First-principles data

[r²SCAN] Ag3Na4Cl7 (R-3m, #166): ε_∞ (r2SCAN) = 3.20
[r2SCAN] GeSi alloy (Si fraction: 50%, dopant: Ga, doping level: 10^19.4/cm³, growth temperature: 750 °C): log₁₀ of the free-hole density n_h in cm⁻³ = 19.40, supersaturation of the dopant = -0.472 eV
[r2SCAN+D4] alpha-P4S5: theoretical density = 2.13 g/cm³, energy relative to competing phases = 13 meV atom⁻¹; vs lab value: density 2.17 g/cm³ (α)
[PW91] YRe2SiC (Cmcm): near-Fermi-level density of states (DOS, window half-width ≈ 0.4 eV) = 0.511 states/eV per atom
[PBEsol+DMFT on the frontier bands at 600 K, paramagnetic] VOF (Pmn21, #31), kelvin: 600: paramagnetic DMFT energy gap in a low-energy model of the frontier bands = 1.9 eV, long-lived local moment along one axis from paramagnetic DMFT on the frontier bands = 2 μB, instantaneous on-site magnetic moment along a single axis from dynamical mean-field theory applied to the frontier bands = 1.99 μB
[PBEsol on HSE06 bands+SOC] w-InN, uniaxial strain ∥ [0001]: +0.5% (remark: doubtful: the result may have an error that comes from the set-up or the analysis): electron mobility (directional average, 300 K) = 5398 cm2/V·s, longitudinal electron mobility (parallel to stress, 300 K) = 5317 cm2/V·s, electron mobility μ_e at 300 K averaged over directions normal to the stress axis = 5438 cm2/V·s; vs lab value: unstrained InN (wurtzite, P63mc): electron mobility 3200 cm²/(V s)
[r²SCAN] CuIr (P-6m2, #187): B_0 = 258 GPa
[r²SCAN] BaTi2O5 (C2): mean atomic volume = 12.8 Å³ per atom; vs lab value: volume 12.70 Å³/atom (293 K, diffraction)
[GGA-PBEsol] GaBAs2 (P-4m2): a-axis lattice constant = 3.650 Å, lattice constant c = 5.354 Å, theoretical density = 5.363 g/cm³, mean nearest-neighbour (NN) spacing = 2.210 Å
[r2SCAN, of the electrons alone, at long wavelengths] alpha-SnS: optical anisotropy Δn = 0.107, refr. index = 3.570; vs lab value: SnS (Pnma): refractive index 3.6 (single crystal, doped, infrared reflectivity)
[r²SCAN] AlSrGe (P-6m2, #187): theoretical density = 4.07 g/cm³, cohesive energy = 3.64 eV/atom, DOS(E_F) = 0.393 per eV per atom
[GGA-PBEsol] AlYN2 (P3m1, #156): hole effective mass (harmonic mean over directions) = 1.877 m₀, polycrystalline shear modulus in the Voigt-Reuss-Hill approximation = 42.83 GPa, Hill Young's modulus E_H = 116.5 GPa, single-crystal elastic constant C11 = 201.1 GPa, single-crystal elastic constant C12 = 92.31 GPa
[r²SCAN] BiYF6 (Amm2, #38): highest piezoelectric coupling k² for thickness-longitudinal vibration = 0.6 %, maximum longitudinal piezoelectric strain coefficient = 4.9 pC/N, maximum longitudinal piezoelectric stress coefficient = 0.45 C m⁻², highest e31,f of a substrate-clamped film = 0.48 C m⁻², highest longitudinal piezoelectric g constant = 21.4 mV m/N, (e31,f²/ε)_max = 2.1 GPa
[HSE06 with PBE spin-orbit shift and PBE potential alignment] cation-first AlGaIn2As4-on-AlGa3As2Sb2 heterojunction at a strain of +0% (remark: positive if it keeps its carrier in the second material): VBO = 0.378 eV, ΔE_c = -0.0715 eV
[GGA-PBEsol] TiSiC2 (P-4m2): calculated VBM–CBM gap = 0.36 eV
[r²SCAN] InS2H (P3m1, #156): theoretical density = 3.70 g/cm³, cohesive energy = 3.15 eV/atom
[r²SCAN] Co6Fe16Y7 (Fm-3m, #225): theoretical density = 6.85 g/cm³, cohesive energy = 4.59 eV/atom, DOS(E_F) = 0.827 per eV per atom
[r²SCAN] AuLi3O2 (Ibam, #72): calculated minimum direct energy gap = 1.70 eV
[r²SCAN] Ag2PdY2 (I4/mmm, #139): mean atomic volume = 21.3 Å³ per atom
[GGA-PBEsol] ordered AlSb0.75As0.25 (R3m, #160): transverse acoustic velocity v_T in polycrystalline form = 2.721 km/s, Debye temperature from elastic constants = 298.0 K
[CHGNet 0.3.0+D3(BJ) (machine-learned potential)] ordered Hf0.5Zr0.5S2 (C2/m, #12), 2D form, thickness of 2 layers: cleavage energy = 0.37 J/m²
[r²SCAN] ReLaSi (P4/nmm, #129): magnetization M = 0.00 μ_B/atom
[r²SCAN] Al3Au2IrHf3 (P-62m, #189): energy relative to competing phases = -58 meV atom⁻¹, DOS(E_F) = 0.41 per eV per atom
[HSE] colquiriite-type AlSrLiF6: calculated VBM–CBM gap = 9.84 eV; vs lab value: optical gap 10.4 eV (optical absorption edge)